Simulation summary

## AgAuSb4 (P2_1/c)
r²SCAN+rVV10 results
density of states at the Fermi energy: 0.41 per eV per atom

## chalcopyrite CdGeAs2 (I-42d)
r²SCAN+rVV10 results
mean Cd Bader volume: 22.9 Å3
mean Ge Bader volume: 19.4 Å3
mean As Bader volume: 28.7 Å3

## FeCo3Ge (Cmcm), at 2 GPa
vdW-DF2 results
density of states within about 0.2 eV of the Fermi energy: 0.772 states/eV per atom
degree of spin polarisation around E_F: -38.28 %
maximum spin magnetic moment on a single atom: 2.622 Bohr magnetons

## La2Te3 (P42/nmc)
r²SCAN+rVV10 results
mean atomic volume: 36 A^3/atom

## CaVSbO6 (P-31c), hole carriers
r²SCAN + spin-orbit coupling results
remark: The holes are so heavy that they may hop rather than move in bands, which the calculation assumes
Seebeck coefficient (1e+18 cm⁻³ doping, 900 K): 883 uV/K
Seebeck coefficient (1e+19 cm⁻³ doping, 900 K): 685 uV/K
Seebeck coefficient (1e+20 cm⁻³ doping, 900 K): 487 uV/K
Seebeck coefficient (1e+21 cm⁻³ doping, 900 K): 288 uV/K

## Ce3B2N4 (Immm)
DFT (r2SCAN) results
mean atomic volume: 13 A^3/atom
measured: volume 13.40 Å³/atom (diffraction)

## Mn4Co3Pt (P4/mmm)
PET-OMat-S (machine-learned potential) results
lowest zone-center optical phonon frequency (negative if imaginary): 82.38 cm^-1

## RbScO2 (P6_3/mmc)
DFT (r2SCAN) results
bulk modulus: 106 GPa

## Ba5Ge2Sb (I4/mcm)
DFT (r2SCAN) results
elastic tensor component C11: 55.9 GPa
elastic tensor component C12: 16.3 GPa
elastic tensor component C13: 17.8 GPa
elastic tensor component C33: 37.3 GPa
elastic tensor component C44: 18.4 GPa
elastic tensor component C66: 19.7 GPa

## Fe7Co (Im-3m)
hybrid DFT (HSE06) results
remark: without LO-TO splitting
highest-frequency Γ mode without LO–TO splitting: 304 cm^-1

## CoMn2(PO4)3 (P-1)
r²SCAN+U results
elastic tensor component C11: 244 GPa
elastic tensor component C12: 111 GPa
elastic tensor component C13: 103 GPa
elastic tensor component C22: 256 GPa
elastic tensor component C23: 101 GPa
elastic tensor component C33: 206 GPa

## Fe6PdPt (Cmmm)
DFT (r2SCAN) results
elastic tensor component C44: 65.0 GPa
elastic tensor component C55: 96.1 GPa
elastic tensor component C66: 94.3 GPa